Simulation summary

Ge3Sc (Cmcm, #63) by MACE-MPA-0 (machine-learned potential) -> compression modulus 74 GPa
CrCuFr2Se4 (Fddd, #70) by r²SCAN+rVV10 -> mean Bader charge on francium atoms 0.81 e, mean Bader charge on copper atoms 0.42 e, mean Bader charge on chromium atoms 1.18 e, mean Bader charge on selenium atoms -0.81 e
Cl2CsI (R-3m, #166) by r²SCAN+rVV10 -> enthalpy of formation -1.39 eV/atom; vs measured: formation enthalpy = -1.324 eV/atom (powder, reaction calorimetry with aqueous silver nitrate)
GdMoO6Ti (Pna21, #33) by HSE06, on the structure from r²SCAN+U, of the electrons alone, at long wavelengths -> refractive index n 2.347, linear birefringence 0.095
emplectite BiCuS2 by r²SCAN + SOC (remark: The undoped crystal's own electrons and holes change the coefficient by 10 μV/K or more up to 10¹⁹ per cm³ at 600 K and up to 10²⁰ at 900 K, and the second set's often at heavier doping and lower temperature too. Those values, of which some even have their sign reversed, hang on the gap, and on giving electrons and holes the same relaxation time. r2SCAN usually makes a gap too narrow) -> Seebeck coefficient at zero doping and T = 300 K -579 μV K⁻¹, Seebeck coefficient at zero doping and T = 600 K -288 μV K⁻¹, Seebeck coefficient at zero doping and T = 900 K -179 μV K⁻¹
Al2NNiZr3 (Fd-3m, #227) by DFT-r2SCAN -> EFG tensor eigenvalue Vzz for N -0.81 ×10²¹ V/m², asymmetry parameter η of the N EFG tensor 0.00, unsigned quadrupole coupling constant (QCC) of N 0.401 MHz, highest N NQR frequency 0.301 MHz
ordered BaHf0.75Ti0.25O3 (Amm2, #38) by DFT-r2SCAN -> refractive index for polarisation parallel to the a-axis 2.132, nb 2.121, refractive index nc (E ∥ c) 2.094
ordered Rb0.2K0.8F, (110) slab, ~11 Å thick ({321} of the parent cubic lattice), outermost K replaced by Tl by DFT-r2SCAN -> CBM depth below vacuum 1.08 eV
C22H24CuN6O10 (P-1, #2) by r²SCAN+rVV10 -> electron effective mass me* along the b direction 16 m_e
Sr2FeNbO6 (Fm-3m) by DFT-PBEsol -> enthalpy of formation -2.63 eV/atom
C11H21AuCl4N2 (Cmc21, #36) by r²SCAN+rVV10 -> C 2p orbital occupancy per atom 3.0, mean energy of the filled carbon 2p states measured from the valence band edge -4.47 eV, Cl 3p orbital occupancy per atom 5.4, mean energy of the filled chlorine 3p states measured from the valence band edge -1.88 eV
ordered Sn1.5Si2.5GeC3 (P3m1, #156), +1.6% biaxial strain in (0001), no Poisson relaxation by vdW-DF-cx -> D(E) averaged from about 0.4 eV below to about 0.4 eV above EF 0.119 states/eV per atom
Au4Mn (I4/m, #87) by DFT-r2SCAN -> ħω_p 7.01 eV, r.m.s. Fermi speed 10.6 ×10⁵ m/s, ρ0 × λ 11.2 ×10⁻¹⁶ Ω m², ωp,min 6.82 eV, max. plasma freq. 7.10 eV, ρ × λ (best axis) 11.0 ×10⁻¹⁶ Ω m²
Se4TbU (C2/m, #12) by r²SCAN+rVV10 shifted to the HSE06 gap -> static refractive index n(0) 2.72, high-frequency dielectric constant ε∞ 7.42, refractive index at a wavelength of 589 nm 3.41, double refraction at long wavelengths 0.366, Δn at 589 nm 0.772, direct optical absorption onset E_onset at 1 μm⁻¹ 1.85 eV
alpha-O4SnW, +2.25% biaxial strain in (100), no Poisson relaxation by PET-OMAD-S (machine-learned potential) (remark: without LO-TO splitting) -> top zone-centre optical mode 927 cm-1; vs measured: unstrained O4SnW (Pnna): highest zone-centre phonon = 778 cm⁻¹ (powder, micro-Raman spectroscopy)
AlCrInMnTi4 (P4/mmm, #123) by PBEsol+DMFT at 600 K with a fixed double counting, paramagnetic -> DMFT bandgap Eg in the PM phase 0.0 eV, DMFT quasiparticle mass enhancement m*/mb 1.23, coefficient of the T-linear electronic heat capacity per formula unit in DMFT 17.6 mJ/(mol K²), DMFT instantaneous local magnetic moment 1.88 μ_B, local magnetic moment at long times in dynamical mean-field theory 0.21 μ_B
Ga2Mg5Sn (I4/mcm, #140), 119Sn Mössbauer parameters by DFT-r2SCAN -> tin isomer shift referenced to SnO2 or CaSnO3 2.09 mm/s, quadrupole splitting ΔEQ of Sn -0.20 mm/s, EFG tensor eigenvalue Vzz for Sn 2.40 ×10²¹ V/m², asymmetry parameter η of the Sn EFG tensor 0.00
CeNbO4 (C2/c) by r²SCAN+U -> magnetic moment per atom 0.17 μB per atom
Al2OTi6 (P-3m1, #164), 9 GPa by DFT-PBEsol -> 589 nm reflectivity 55.16 %, refractive index at a wavelength of 589 nm 3.307, k at 589 nm 3.309, refractive index at a wavelength of 193 nm 1.447, k at 193 nm 1.987
YMg2Co (Cmcm) by DFT-r2SCAN -> EFG tensor eigenvalue Vzz for Y 4.95 ×10²¹ V/m², asymmetry parameter η of the Y EFG tensor 0.17, EFG tensor eigenvalue Vzz for Mg -1.21 ×10²¹ V/m², asymmetry parameter η of the Mg EFG tensor 0.59, unsigned quadrupole coupling constant (QCC) of Mg 5.82 MHz, highest Mg NQR frequency 1.65 MHz
Fe3Ir5 (Cmmm, #65) by r²SCAN+DMFT at 600 K with a fixed double counting, paramagnetic -> DMFT bandgap Eg in the PM phase 0.0 eV, largest DMFT instantaneous local moment m_inst along the spin quantisation axis 2.32 μ_B, largest long-lived local moment of the paramagnet along a single axis from dynamical mean-field theory 1.66 μ_B
KNa2NiO2 (P21/c, #14) by r²SCAN shifted to the HSE06 gap -> refractive index n along [010] at λ = 589 nm 1.76, refractive index at 589 nm at 8° to the c axis 1.77, index of refraction at 589 nm approximately perpendicular to the bc-plane 1.82
CsCl-type IrY by revPBE+D3 -> Ir spin moment 0.00 μ_B
Ag2AuBa (R3m, #160) by DFT-r2SCAN -> position of the reflectivity dip 420 nm, dip reflectance 42 %